Formula	Symmetry	Case	Functional	Result	measured
rhombohedral GeTe	-	under biaxial strain of -1% in the (0001) plane	PBE	lowest optical phonon at the zone centre (negative if imaginary) 97.34 cm⁻¹	-
CaC2-type BaO₂	-	under biaxial strain of -1.2% in the (001) plane	vdW-DF2	lowest optical phonon at the zone centre (negative if imaginary) 146.3 cm⁻¹	-
In3GaTeSe3	P3m1	at 1 GPa	PET-OMat-S+D3(BJ) (machine-learned potential)	lowest optical phonon at the zone centre (negative if imaginary) 20.02 cm⁻¹	-
Be	P6₃/mmc, #194	under 2.5 GPa	MACE-MPA-0 (machine-learned potential)	lowest optical phonon at the zone centre (negative if imaginary) 487.1 cm⁻¹	-
B1 NbC	-	[110] axis strained uniaxially by +1.2%	MEAM (force field)	lowest optical phonon at the zone centre (negative if imaginary) 515.3 cm⁻¹	-
wurtzite AlN	-	under 3 GPa	PBEsol	lowest optical phonon at the zone centre (negative if imaginary) 235.3 cm⁻¹; mean lattice thermal conductivity at 300 K 342.4 W/(m K); lattice thermal conductivity across the c axis at 300 K 354.6 W/(m K); lattice thermal conductivity along the c axis at 300 K 318.0 W/(m K); mean lattice thermal conductivity at 300 K with a single isotope of each element 342.8 W/(m K)	AlN (P63mc) at ambient pressure: thermal conductivity 180 W/(m K) (substrate ceramic), thermal conductivity 170 W/(m K) (packaging ceramic); AlN (wurtzite, P63mc) at ambient pressure: thermal conductivity 180 W/(m K) (ceramic)
zinc-blende CdTe	F-43m	+2% biaxial strain in the (001) plane, other dimensions held	LDA	lowest optical phonon at the zone centre (negative if imaginary) 137.4 cm⁻¹	-
LiBC	P6₃/mmc, #194	under 6 GPa	PET-MAD-S 1.6 (machine-learned potential)	lowest optical phonon at the zone centre (negative if imaginary) 187.1 cm⁻¹; mean lattice thermal conductivity at 300 K 88.66 W/(m K); lattice thermal conductivity across the c axis at 300 K 122.0 W/(m K); lattice thermal conductivity along the c axis at 300 K 21.92 W/(m K); mean lattice thermal conductivity at 300 K with a single isotope of each element 104.4 W/(m K)	-
CaCuO2	P4/mmm	at 5 GPa	PBEsol	lowest optical phonon at the zone centre (negative if imaginary) 140.4 cm⁻¹; resistivity from phonons at 300 K (in the basal plane) 3.678 μΩ cm; resistivity from phonons at 300 K (along c) 180.7 μΩ cm; electron-phonon coupling constant λ 0.103; electrons' mean free path at 300 K 34.67 nm	-
RuCu intermetallic	P-6m2, #187	-	r2SCAN	lowest optical phonon at the zone centre (negative if imaginary) 122.2 cm⁻¹; resistivity from phonons at 300 K (in the basal plane) 14.33 μΩ cm; resistivity from phonons at 300 K (along c) 20.73 μΩ cm; electron-phonon coupling constant λ 0.709; electrons' mean free path at 300 K 3.429 nm	-
NiCuAl intermetallic	P3m1, #156	-	r2SCAN	lowest optical phonon at the zone centre (negative if imaginary) 109.4 cm⁻¹	-
Al₂GaBN₄	I-42m, #121	-	PET-MAD-S 1.6 (machine-learned potential)	lowest optical phonon at the zone centre (negative if imaginary) 270.4 cm⁻¹	-
C	Fd-3m, #227	under biaxial strain of +0.5% in the (001) plane	PBE	lowest optical phonon at the zone centre (negative if imaginary) 1278 cm⁻¹; mean electronic relative permittivity 5.872; long-wavelength refractive index (mean over directions) 2.423; birefringence (extraordinary less ordinary index) -0.015	unstrained C (diamond, Fd-3m): electronic permittivity 5.66 (square of refractive index), refractive index 2.38 (293 K, optical); unstrained C (graphite, P63/mmc): size of the birefringence 0.5 (single crystal)
MgSiO₃	R-3c, #167	-	MACE-MPA-0+D3(BJ) (machine-learned potential)	lowest optical phonon at the zone centre (negative if imaginary) 133.5 cm⁻¹	-
Al₃P₂N	P3m1, #156	-	PBEsol	lowest optical phonon at the zone centre (negative if imaginary) 86.78 cm⁻¹	-
Sn₂GeSiO₈	Cmmm, #65	-	rigid-ion Morse (force field)	lowest optical phonon at the zone centre (negative if imaginary) 54.20 cm⁻¹	-
YPt₂Sn intermetallic	Fm-3m, #225	-	LDA	lowest optical phonon at the zone centre (negative if imaginary) 41.25 cm⁻¹	-
AlGa₂P₂As	P3m1, #156	-	MACE-MPA-0 (machine-learned potential)	lowest optical phonon at the zone centre (negative if imaginary) 72.98 cm⁻¹	-
gallium aluminum phosphide GaAl₂P₃	I-4m2, #119	-	PBEsol	lowest optical phonon at the zone centre (negative if imaginary) 107.1 cm⁻¹; mean lattice thermal conductivity at 300 K 39.30 W/(m K); lattice thermal conductivity across the c axis at 300 K 43.84 W/(m K); mean lattice thermal conductivity at 300 K with a single isotope of each element 40.10 W/(m K)	-
zinc-blende CdS	F-43m	+2.4% biaxial strain in the (001) plane	PBEsol	lowest optical phonon at the zone centre (negative if imaginary) 221.8 cm⁻¹; mean lattice thermal conductivity at 300 K 15.92 W/(m K); lattice thermal conductivity across the c axis at 300 K 16.52 W/(m K); lattice thermal conductivity along the c axis at 300 K 14.72 W/(m K); mean lattice thermal conductivity at 300 K with a single isotope of each element 16.80 W/(m K)	unstrained CdS (greenockite, P63mc): thermal conductivity 14 W/(m K) (in the basal plane); unstrained CdS (hexagonal, P63mc): thermal conductivity 15.9 W/(m K) (single crystal, 298 K); unstrained CdS (wurtzite, P63mc): thermal conductivity 0.2 W/(cm K) (along c)
yttrium gallium nitride YGaN₂	P3m1, #156	-	MACE-MPA-0 (machine-learned potential)	lowest optical phonon at the zone centre (negative if imaginary) 122.3 cm⁻¹	-
layered CoLiO₂	R-3m, #166	under biaxial strain of -0.75% in the (0001) plane	PBEsol	lowest optical phonon at the zone centre (negative if imaginary) 253.5 cm⁻¹; mean lattice thermal conductivity at 300 K 31.66 W/(m K); lattice thermal conductivity across the c axis at 300 K 43.26 W/(m K); lattice thermal conductivity along the c axis at 300 K 8.454 W/(m K); mean lattice thermal conductivity at 300 K with a single isotope of each element 32.27 W/(m K)	unstrained CoLiO2 (R-3m): thermal conductivity 4 W/(m K) (polycrystal, 280 K, steady-state)
vanadium niobium carbide VNbC	P3m1, #156	-	r2SCAN	lowest optical phonon at the zone centre (negative if imaginary) 180.6 cm⁻¹	-
Ca₃PCl₃	Pm-3m, #221	under biaxial strain of -3% in the (001) plane	PBEsol	lowest optical phonon at the zone centre (negative if imaginary) 52.72 cm⁻¹; mean lattice thermal conductivity at 300 K 3.301 W/(m K); lattice thermal conductivity across the c axis at 300 K 3.705 W/(m K); lattice thermal conductivity along the c axis at 300 K 2.493 W/(m K); mean lattice thermal conductivity at 300 K with a single isotope of each element 3.356 W/(m K)	-
ZrHfN2	P-6m2	-	r2SCAN	lowest optical phonon at the zone centre (negative if imaginary) 151.0 cm⁻¹; resistivity from phonons at 300 K (in the basal plane) 37.78 μΩ cm; resistivity from phonons at 300 K (along c) 10.20 μΩ cm; electron-phonon coupling constant λ 0.423; electrons' mean free path at 300 K 7.813 nm	-
lithium barium fluoride LiBaF₃	Pm-3m, #221	-	PBEsol	lowest optical phonon at the zone centre (negative if imaginary) 128.7 cm⁻¹; mean lattice thermal conductivity at 300 K 2.762 W/(m K); mean lattice thermal conductivity at 300 K with a single isotope of each element 2.771 W/(m K)	-
zinc-blende FeN	F-43m	-1.6% uniaxial strain along [110]	PET-OMat-S (machine-learned potential)	lowest optical phonon at the zone centre (negative if imaginary) 607.7 cm⁻¹	-
titanium oxide TiO₂	P3₂21, #154	-	PBEsol	lowest optical phonon at the zone centre (negative if imaginary) 12.65 cm⁻¹	-
MgGeN₂	R-3m, #166	-	PBEsol	lowest optical phonon at the zone centre (negative if imaginary) 217.1 cm⁻¹; mean electronic relative permittivity 6.351; long-wavelength refractive index (mean over directions) 2.520; birefringence (extraordinary less ordinary index) -0.209	-
ZB GaAs	-	shear strain of +0.75% between the [110] and [001] directions	PBEsol	lowest optical phonon at the zone centre (negative if imaginary) 266.6 cm⁻¹; mean lattice thermal conductivity at 300 K 36.03 W/(m K); mean lattice thermal conductivity at 300 K with a single isotope of each element 36.77 W/(m K)	unstrained GaAs (F-43m): thermal conductivity 0.46 W/(cm K) (high resistivity)
lithium scandium oxide LiScO₂	I4₁/amd, #141	-	PBEsol	lowest optical phonon at the zone centre (negative if imaginary) 147.8 cm⁻¹	-
ZnBa₂TeO₆	Fm-3m, #225	-	PBEsol	lowest optical phonon at the zone centre (negative if imaginary) 99.05 cm⁻¹; mean lattice thermal conductivity at 300 K 3.874 W/(m K); mean lattice thermal conductivity at 300 K with a single isotope of each element 3.907 W/(m K)	-